Task: estimate the DFT-PBEsol result for Cu1 Ge4 Lu2 Rh1 (Amm2) (under uniaxial strain of -2% in the [010] direction).
Answer: volume per atom 17.6 Å^3/atom

Task: estimate the a learned potential, on slabs that it relaxed and DFT didn't result for NaSiTe2 (P-421c).
Answer: average surface energy of the equilibrium crystal shape from slabs relaxed with a machine-learned potential rather than DFT 0.20 J m⁻², fractional contribution of the dominant facet family to the Wulff surface area, using MLFF-relaxed rather than DFT-relaxed slabs 56 %, Wulff shape flatness (MLIP-relaxed slabs, no DFT relaxation) 1, elongation of the equilibrium crystal shape from slabs relaxed with a machine-learned potential rather than DFT 1.6 and ECS sphericity from MLFF-relaxed slabs without DFT relaxation 0.88

Q: What does r2SCAN+rVV10 give for Lu1 Pr1 Se3 (Cmcm)?
A: The B/G ratio is 2.06, the longitudinal elastic wave velocity (vl) is 4.11 km s⁻¹, the shear sound velocity is 2.23 km s⁻¹, the average elastic wave velocity vm is 2.49 km s⁻¹, the θ_Debye is 250 K and the minimum lattice thermal conductivity κ_min is 0.54 W/(m·K).

Q: What does DFT-r2SCAN give for Fe1 Ge1 Ru1 Zr1 (F-43m)?
A: The ΔEf is -0.38 eV/atom.

Task: estimate the r2SCAN+rVV10 with HSE06 band edges result for Be substituting for B in B2 Ba1 Se4 (Cc) (4a (0.08, 0.48, 0.91), allowed μi giving the lowest defect ΔHf) (remark: further charges may be stable).
Answer: formation energy with the Fermi level at midgap 0.16 eV

Q: What does DFT-r2SCAN give for ScAu4Zn6 (P-6m2)?
A: The unscreened free-carrier plasma energy ħω_p is 5.64 eV, the smallest principal Drude plasma energy ħω_p is 5.32 eV, the lowest plasmon excitation energy is 10.42 eV, the plasmonic FOM (−Re ε/Im ε) at 633 nm is 0.81, the solar absorptance αs (opaque) is 25 % and the visible transmittance T_vis at a film thickness of 10 nm is 19 %.

Q: What does DFT-HSE06 give for the (100) face of NiTa2O6 (nickel tantalate) (P42/mnm) (d_slab = 4.7 Å)?
A: The magnetic moment is 0.22 μB/atom.

Q: What does r2SCAN+rVV10 give for C3H5N5 (P21/c)?
A: The conduction-band density-of-states effective mass is 10 m0, the Nc at room temperature is 8.2e+20 per cm³, the energy separation between the two lowest conduction bands is 0.00 eV, the effective mass (holes) is 11 m0, the mdh* is 13 m0 and the effective density of states in the valence band at room temperature is 1.2e+21 per cm³.

Task: estimate the DFT-r2SCAN result for Pt7Zn3 (C2/m).
Answer: minimum Pt–Zn interatomic distance 2.67 Å and shortest Pt–Pt distance 2.72 Å

Task: estimate the DFT-r2SCAN result for a (10-10)-oriented Rh1 Sn1 surface (P-62m).
Answer: WF 4.26 eV

Q: What does r2SCAN with HSE06 band edges give for Sc substituting for Zr in orthorhombic zirconium(IV) nitride (Wyckoff 4c, x = 0.23, y = 0.25, z = 0.85, at equilibrium with the competing phases the host would decompose into)?
A: The formation energy at the VBM for charge state 0 is 2.05 eV and the formation energy at the VBM for charge state -1 is 2.05 eV.

Q: What does DFT (LDA) give for Se2 Sr2 Te1 (I4/mmm)?
A: The hole conductivity effective mass (directional harmonic mean) is 0.554 m0 and the median energy of optical transitions is 3.716 eV.

Q: What does r2SCAN+rVV10 with HSE06 band edges give for a C-site vacancy in C14H6K2O18Tb2 (P-1) (2i, frac. coords. 0.47 0.66 0.96, atomic μ fixed by the host's decomposition phases) (remark: further charges may be stable)?
A: The formation energy at the VBM for charge state +2 is 1.31 eV, the formation energy at the VBM for charge state +1 is 0.55 eV and the formation energy at the VBM for charge state 0 is 1.54 eV.

Task: estimate the r2SCAN+rVV10 result for Cl8 Hf1 Sr2 (C2/m).
Answer: average QTAIM charge of Sr 1.66 e, average QTAIM charge of Hf 2.50 e and average QTAIM charge of Cl -0.73 e

Q: What does r2SCAN+rVV10 give for a (112)-oriented chalcopyrite zinc tin nitride surface (I-42d) (remark: may be polar)?
A: The surface energy σ is 2.20 J m⁻².

Experimentally, LiNiPO4 (Pnma) has a = 10.032, b = 5.854, c = 4.677 Å (olivine, single crystal, 300 K, Pnma setting, diffraction, on the paper's own axes).
Task: estimate the BEEF-vdW result for olivine lithium nickel phosphate.
Answer: lattice constant a 10.169 Å, cell parameter along the b axis 5.943 Å and c 4.728 Å

Task: estimate the DFT-r2SCAN result for Ba2 In5 Mg3 (P-4m2).
Answer: CIELAB lightness L* 82, a* value -2, yellowness (b*) -1 and C* 2

Q: What does r2SCAN+rVV10 give for Ho3 Rb3 S8 U1 (R-3m) (remark: 4f levels left out)?
A: The formation energy relative to the convex hull is 9 meV/atom, the density is 4.86 g/cm^3 and the total magnetic moment without the 4f contribution is 0.00 μB per formula unit.

Task: estimate the r2SCAN+rVV10 result for Bi3 Ni3 Ti2 (P3m1).
Answer: calculated bandgap 0.00 eV

Q: What does LAK give for the (110) face of GaTaO4 (gallium tantalate) (Pnc2) (d_slab = 8.5 Å)?
A: The surface electron affinity χ is 4.63 eV.

Q: What does r2SCAN+rVV10 give for Ag32 Se32 Sn7 Tc1 (Cm)?
A: The G-modulus is 11 GPa and the E is 30 GPa.

Q: What does r2SCAN+rVV10 shifted to the HSE06 gap give for C16H12O3 (P21)?
A: The 589 nm refractive index for polarization 28° off the c-axis is 1.92, the refractive index for 589 nm light polarised parallel to the b-axis is 2.02 and the n(589 nm) at 22° from the a axis is 2.16.

Q: What does DFT-r2SCAN give for Au1 In4 Pd1 Sr2 (Amm2)?
A: The palladium electric field gradient (Vzz) is 4.68 ×10²¹ V/m², the EFG asymmetry parameter η at the Pd site is 0.41, the Pd quadrupolar coupling magnitude is 74.6 MHz and the Pd NQR frequency ν_NQR (highest line) is 21.7 MHz.

Task: estimate the r2SCAN+U result for LaNiO2 (P4/mmm) (at 600 K).
Answer: percentage ratio of third-order to harmonic forces under classical thermal sampling 26, four-phonon percentage of the total scattering rate of heat-carrying phonons 17 and percentage contribution of tunneling to thermal conductivity 11